Calculated properties

Experimentally, unstrained LiS2Ti (P-3m1) has a volume of 16.03 Å³/atom (diffraction). We ran DFT-r2SCAN on O1-LiS2Ti (-0.8% (11-20) biaxial strain) and found that its V/N is 15.7 Å³/atom.
When Al2BaTe4 in I422 (temperature: 300, carriers: electrons, doping: 19) is calculated with DFT-r2SCAN, the AMSET electron mobility along the second-best axis at room temperature is 61 cm² V⁻¹ s⁻¹, the relative contribution of polar optical phonons to electron scattering in the pure crystal at room temperature is 100 %, the AMSET-calculated mobility at room temperature for an electron concentration of 10¹⁹ cm⁻³ is 120 cm² V⁻¹ s⁻¹, the electron conductivity σ_n at room temperature (10¹⁹ electrons/cm³, AMSET) is 193 S/cm, the maximum n-type thermoelectric figure of merit at room temperature for an assumed κ_L is 0.17 and the electron deformation potential is 1.0 eV.